ZrV2O7 in Pa-3 | r²SCAN, harmonic, at constant volume | harmonic heat capacity at 298 K by r2SCAN: 184 J/(mol K)
Y₄HfN₅ in C2/m | r²SCAN, harmonic, at constant volume | harmonic heat capacity at 298 K by r2SCAN: 203 J/(mol K)
Ac2TeSe in R-3m | r²SCAN+rVV10, harmonic, at constant volume | harmonic heat capacity at 298 K by r2SCAN: 97.6 J/(mol K)
K₆MgCl₈ in Fm3̄m | r²SCAN, harmonic, at constant volume | harmonic heat capacity at 298 K by r2SCAN: 360 J/(mol K)
RhTc2O6 in P-31m | r²SCAN, harmonic, at constant volume | harmonic heat capacity at 298 K by r2SCAN: 158.4 J/(mol K)
Sc₅Hf₃N₈ in R3̄m, element: N | r²SCAN, harmonic, at constant volume | harmonic heat capacity at 298 K by r2SCAN: 304 J/(mol K)
orthorhombic Al₂Mo₃O₁₂ | r²SCAN, harmonic, at constant volume | harmonic heat capacity at 298 K by r2SCAN: 298 J/(mol K)
bixbyite In₂O₃ in Ia3̄ | r²SCAN, harmonic, at constant volume | harmonic heat capacity at 298 K by r2SCAN: 99.0 J/(mol K) [experimental value: heat capacity 92 J/(mol K) (298.15 K)]
Sc₂InS in P6₃/mmc | r²SCAN, harmonic, at constant volume | harmonic heat capacity at 298 K by r2SCAN: 90.8 J/(mol K)
Ba₇Ca₈SnO₁₆ in Pmn2₁ | r²SCAN, harmonic, at constant volume | harmonic heat capacity at 298 K by r2SCAN: 701 J/(mol K)
magnesite (MgCO₃) in R3̄c | r²SCAN, harmonic, at constant volume | harmonic heat capacity at 298 K by r2SCAN: 74.0 J/(mol K) [experimental value: heat capacity 75.52 J/(mol K) (298 K)]
TlCu₃In₆SiTe₁₃ in P1 | r²SCAN+rVV10, harmonic, at constant volume | harmonic heat capacity at 298 K by r2SCAN: 578 J/(mol K)
LiCu₂Mn₅Te₈ in P4̄m2 | r²SCAN, harmonic, at constant volume | harmonic heat capacity at 298 K by r2SCAN: 382 J/(mol K)
LaAuAl₃ in I4mm, element: Au | r²SCAN, harmonic, at constant volume | harmonic heat capacity at 298 K by r2SCAN: 114.5 J/(mol K)
AgIn2AsTe2 in I-4m2 | r²SCAN, harmonic, at constant volume | harmonic heat capacity at 298 K by r2SCAN: 145.2 J/(mol K)
Bi₂S₃ in R3̄m | r²SCAN+rVV10, harmonic, at constant volume | harmonic heat capacity at 298 K by r2SCAN: 118.5 J/(mol K) [experimental value: Bi2S3 (Pnma): heat capacity 30.4 cal/(mol K) (284 to 372 K, mean over range)]
Pd6Ag3Te in P21/m | r²SCAN, harmonic, at constant volume | harmonic heat capacity at 298 K by r2SCAN: 242 J/(mol K)
h-MgO in P63/mmc | r²SCAN, harmonic, at constant volume | harmonic heat capacity at 298 K by r2SCAN: 36.0 J/(mol K) [experimental value: MgO (cubic, Fm-3m): heat capacity 35.4 J/(mol K)]
Pt₂AuPb₄ in R3̄m | r²SCAN, harmonic, at constant volume | harmonic heat capacity at 298 K by r2SCAN: 172.2 J/(mol K)
Ti4Ni2P3 in Amm2 | r²SCAN, harmonic, at constant volume | harmonic heat capacity at 298 K by r2SCAN: 195.3 J/(mol K)
rock salt MnN | r²SCAN, harmonic, at constant volume | harmonic heat capacity at 298 K by r2SCAN: 40.4 J/(mol K)
9R-BaSiO₃, element: Si | r²SCAN, harmonic, at constant volume | harmonic heat capacity at 298 K by r2SCAN: 90.5 J/(mol K) [experimental value: BaSiO3 (P212121): heat capacity 90 J/(mol K) (298 K, National Bureau of Standards tables value)]
Mg32Si15C in Im-3m, element: C | r²SCAN, harmonic, at constant volume | harmonic heat capacity at 298 K by r2SCAN: 1070 J/(mol K)
Cs₂Tl₈Al₁₀HfGe₉O₄₀ in P4̄ | r²SCAN, harmonic, at constant volume | harmonic heat capacity at 298 K by r2SCAN: 1274 J/(mol K)
Ti6ON2 in P-31m | r²SCAN, harmonic, at constant volume | harmonic heat capacity at 298 K by r2SCAN: 178.2 J/(mol K)
SbO₂ in R3m | r²SCAN, harmonic, at constant volume | harmonic heat capacity at 298 K by r2SCAN: 2.30 k_B per atom [experimental value: Sb2O4 (phase not stated): heat capacity 115 J/(mol K) (298 K)]
B2 RuAl in Pm3̄m, element: Ru | r²SCAN, harmonic, at constant volume | harmonic heat capacity at 298 K by r2SCAN: 44.2 J/(mol K)
CaRh₄Ge₂ in P4₂/mnm | r²SCAN, harmonic, at constant volume | harmonic heat capacity at 298 K by r2SCAN: 163.8 J/(mol K)
Ho₂Ge₂O₇ in Fd3̄m, element: Ho | r²SCAN, harmonic, at constant volume | harmonic heat capacity at 298 K by r2SCAN: 202 J/(mol K) [experimental value: Ho2Ge2O7 (P41212): heat capacity 223.9 J/(mol K) (polycrystal, 298 K, DSC at 350-1000 K)]
Ag₂O₃ in Fdd2 | r²SCAN, harmonic, at constant volume | harmonic heat capacity at 298 K by r2SCAN: 97.0 J/(mol K)
ZnH(OH) in P2₁3 | r²SCAN, harmonic, at constant volume | harmonic heat capacity at 298 K by r2SCAN: 58.4 J/(mol K)
Fe6GeB2 in C2/m | r²SCAN, harmonic, at constant volume | harmonic heat capacity at 298 K by r2SCAN: 185.4 J/(mol K)